Computed values

formula & space group & experiment & theory & volume [Å³/atom] \\
\hline
C$_{5}$H$_{5}$O$_{2}$N$_{3}$ & P2$_{1}$/m, #11 & volume 9.69 Å³/atom (150 K, diffraction) & r2SCAN+rVV10 & 9.1 \\
TaCoSrO$_{5}$ & C2/c, #15 & - & r2SCAN+U & 13.6 \\